Crystal & Symmetry & System & Theory & Remark & Result & expt. \\
\hline
P-3m1 Nd2O2S(0001) on R-3c Al2O3(0001) & - & - & r2SCAN+rVV10 & - & W_sep 1.85 J/m2; minimum interfacial distance 1.78 Å; interface dipole -0.599 eV & - \\
Fe2Si3 & Pbcn & - & r²SCAN & - & energy above the convex hull 80 meV per atom; cohesive energy of the solid 4.87 eV atom⁻¹; crystal density 5.58 g cm⁻³ & - \\
PtPdS2 & Pmmm & calculated at 600 K & r²SCAN & - & 50% quantile of the κL-weighted phonon frequency distribution for a 100 nm grain size 84 cm⁻¹; 90% quantile of the κL-weighted phonon frequency distribution for a 100 nm grain size 158 cm⁻¹ & - \\
GaNb3N & Cmcm & - & r²SCAN & - & mean imaginary dielectric constant ε₂ due to interband transitions at wavelengths of 800 to 2500 nm 36 & - \\
VUSe3 & Pnma & - & r²SCAN & - & average phonon frequency ⟨ω⟩ 141 cm⁻¹; Debye temperature ΘD based on the mean phonon frequency ⟨ω⟩ 271 K; max. phononic bandgap width 12 cm⁻¹; zero-point vibrational energy 26.3 meV per atom; mass-specific isochoric heat capacity at 298 K 0.227 J/(g K) & - \\
PdAg2Rb3Br9 & P-3m1 & - & r2SCAN+rVV10 & - & Rb 4p orbital occupancy per atom 6.0; barycentre of the filled part of the Rb 4p band referenced to the Fermi energy -10.03 eV; Ag 4d orbital occupancy per atom 9.7; barycentre of the filled part of the Ag 4d band referenced to the Fermi energy -3.58 eV; Pd 4d orbital occupancy per atom 8.7; barycentre of the filled part of the Pd 4d band referenced to the Fermi energy -3.10 eV & - \\
Ti2Se & Pnma & at 600 K & r²SCAN & - & third- to second-order force ratio F3/F2 in percent at classical thermal displacements 21; percentage share of four-phonon interactions in the scattering of heat-conducting phonons 7; percentage contribution of tunneling to thermal conductivity 11 & - \\
Ta5N6 & P63/mcm & - & r2SCAN, at 300 K with vibrations & - & phonon-corrected volume V at 300 K from the r2SCAN meta-GGA 11.12 Å3/atom & volume = 10.92 Å³/atom (diffraction) \\
Cs2B3C13 & Pmm2 & (0 1 0) face & r²SCAN & - & surface energy σ 0.31 J/m2 & - \\
PbSnGe2Si2 & P-1 & - & LDA & doubtful: it includes the strain energy of another functional's geometry & energy of mixing ΔE_mix (reference states: SnGeSi and PbGeSi, both in space group C2/m) 4.072 meV per atom & - \\
Ag7Mg2 & Cmcm & - & r²SCAN & - & atomic volume 17.5 Å3/atom & - \\
Pb2NbCGe2 & I-4m2 & - & PBEsol & - & atomic volume 22.3 Å3/atom & - \\
SnGa2MgN4 & I-42m & p-type transport & HSE06 + spin-orbit coupling & - & maximum S²σ/τ at 300 K 22 ×10¹⁰ W/(m K² s); maximum S²σ/τ at 600 K 61 ×10¹⁰ W/(m K² s); maximum S²σ/τ at 900 K 97 ×10¹⁰ W/(m K² s) & - \\
VLaOSe2 & C2/m & - & r²SCAN & - & DOS at the Fermi level 0.078 per eV per atom & - \\
wurtzite-stannite MnCu2GeSe4 & - & - & r²SCAN & without LO-TO splitting & top zone-centre optical mode 266 cm⁻¹ & - \\
Au5AgMg2 & I4/mmm & - & r²SCAN & - & density of states at the Fermi level with spin-orbit coupling 0.30 per eV per atom & - \\